Q: What does r2SCAN+rVV10 give for cubic LaAlO₃ (110) on top of orthorhombic Rh₂O₃ (010)?
A: The work of separation is 3.20 J/m², the shortest distance across is 1.96 Å and the interface dipole is -1.19 eV.

Q: What does r2SCAN with HSE06 band edges give for a Te vacancy (V_Te) in Ag₂Al₂TeS₃ (C2) (at the defect's most favorable μ limit)?
A: The formation energy with Fermi level at valence band top (charge +2) is 0.35 eV, the formation energy with Fermi level at valence band top (charge +1) is 1.98 eV, the formation energy with Fermi level at valence band top (charge 0) is 2.22 eV, the formation energy with Fermi level at valence band top (charge -1) is 4.15 eV and the formation energy with Fermi level at valence band top (charge -2) is 6.45 eV.

Q: What does r2SCAN+rVV10 give for Al₀.₉₂Hf₀.₀₈O₀.₆₁₆N₀.₆₁₆ glass (remark: a learned potential made the glass; this method failed its lab check; its conductivities tend to be low)?
A: The Allen-Feldman thermal conductivity at 300 K is 1.30 W/(m K) and the thermal diffusivity at 300 K is 0.553 mm²/s.

Q: What does SevenNet-l3i5 (machine-learned potential) give for SrEuPd₄Sn₄ (P4mm)?
A: The energy of formation is -0.7 eV/atom.

As measured, MgO (Fm-3m) has a cohesive energy of 238.9 kcal/mol, or 5.18 eV per atom (enthalpy of atomisation at 298 K). As measured, MgO (periclase, Fm-3m) has a density of 3.58 g/cm³ (298 K).
Q: What does DFT (r2SCAN) give for MgO (P3m1)?
A: The energy above hull is 129 meV/atom, the cohesive energy is 5.12 eV/atom and the density is 2.82 g/cm³.

Task: estimate the r2SCAN+rVV10 result for CaHfBi (P4/nmm).
Answer: resistivity times mean free path along worst axis 547 ×10⁻¹⁶ Ω m²

Q: What does DFT (r2SCAN) give for the (101) surface of BiCuOTe (P4/nmm) (ending in Bi over CuO)?
A: The tensile surface stress averaged over directions is 0.1 N/m.

Task: estimate the DFT (r2SCAN) result for Hf₃N₂ (R3m).
Answer: states at the Fermi level per eV per atom of its element (Hf 5d) 0.63 and states at the Fermi level per eV per atom of its element (N 2p) 0.16

Task: estimate the DFT (r2SCAN) result for Y4CPS2 (P2/m).
Answer: states at the Fermi level per eV per atom of its element (Y 4d) 0.32, states at the Fermi level per eV per atom of its element (C 2p) 0.073, states at the Fermi level per eV per atom of its element (P 3p) 0.060 and states at the Fermi level per eV per atom of its element (S 3p) 0.048

Task: estimate the r2SCAN+rVV10 result for amorphous Si83N17 at 2.444 g/cm³ (remark: a learned potential made the glass).
Answer: Young's modulus 129.432 GPa, mean coordination 3.814, mean bond length 2.203 Å, formation energy -0.051 eV/atom and pressure -0.647 GPa

Q: What does r2SCAN+rVV10 shifted to the HSE06 gap give for C₁₆H₂₀O₂P₂ (P2₁/c)?
A: The refractive index at long wavelengths is 1.83, the electronic permittivity is 3.34, the refractive index at 589 nm is 1.91, the birefringence at long wavelengths is 0.342, the birefringence at 589 nm is 0.440 and the Abbe number is 12.

Q: What does DFT (r2SCAN) give for Na₅Tm₄Si₄O₁₆F (I4̄)?
A: The elastic constant (C16) is -9.4 GPa.

Q: What does r2SCAN+rVV10 give for amorphous Ta74Bi14Ti12 oxide (remark: a learned potential made the glass; this method failed its lab check; its conductivities tend to be low)?
A: The Allen-Feldman thermal conductivity (600 K) is 0.817 W/(m K).

Q: What does DFT (r2SCAN) give for Cu₆Zn₆In (Immm)?
A: The interband ε2 (0.5 eV) is 49, the interband ε2 (0.75 eV) is 75, the interband ε2 (1 eV) is 85, the interband ε2 (1.25 eV) is 69, the interband ε2 (1.5 eV) is 52 and the interband ε2 (2 eV) is 25.

Q: What does PBEsol+DMFT give for Fe3Ir2Ni5 (P3m1) (+3% uniaxial strain along [0001])?
A: The largest lasting moment of a d shell in the paramagnet is 2.161 μB and the largest instantaneous moment of a d shell is 2.548 μB.

As measured, CrVO4 (Cmcm) has an optical gap of 2.62 eV (from a Tauc plot for direct transitions, at room temperature, by optical absorption, on a pressed polycrystalline pellet).
Q: What does hybrid DFT (HSE06) give for CrVO₄ (C2/m)?
A: The computed band gap is 2.4 eV.

Q: What does DFT (r2SCAN) give for Y₇ScO₁₂ (C2/c)?
A: The electron Frohlich coupling is 2.06, the electron polaron binding is 156 meV, the electron polaron mass is 0.96 m_e and the mean longitudinal polar phonon is 74 meV.

Q: What does DFT (r2SCAN) give for LaAu₂ (I4₁/amd)?
A: The colour CIELAB (L*) is 76, the colour CIELAB (a*) is -2, the colour CIELAB (b*) is 6 and the colour CIELAB (C*) is 7.

Task: estimate the hybrid DFT (HSE06) result for Ir on Si's site in amorphous Si3N4 (mean over sites) (remark: this method failed its lab check in oxides; a learned potential made the glass).
Answer: transition level above valence band (+1/0) 0.83 eV, transition level below conduction band (+1/0) 3.38 eV, transition level above valence band (0/-1) 1.67 eV, transition level below conduction band (0/-1) 2.54 eV, transition level above valence band (-1/-2) 2.91 eV and transition level below conduction band (-1/-2) 1.30 eV

Q: What does DFT (r2SCAN) give for V₂NiRh₃ (Cmmm)?
A: The site moments (V) is 0.82 μB and the site moments (Ni) is -0.30 μB.

Task: estimate the DFT (r2SCAN) result for CaTi2O2(PO4)2 (Fdd2).
Answer: powder d 8.29 pm/V, largest d with pump and harmonic polarised alike 13.2 pm/V and Miller ratio 0.361 pm/V

Task: estimate the DFT (r2SCAN) result for LiNiSn (Pmmn).
Answer: net moment 0.0 μB/atom

Q: What does r2SCAN+rVV10 give for CuHg2BSe4 (I-4)?
A: The volume is 22 Å³/atom.

Q: What does hybrid DFT (HSE06) give for ZnHPO₄·H₂O (P1̄)?
A: The computed least direct gap is 6.51 eV.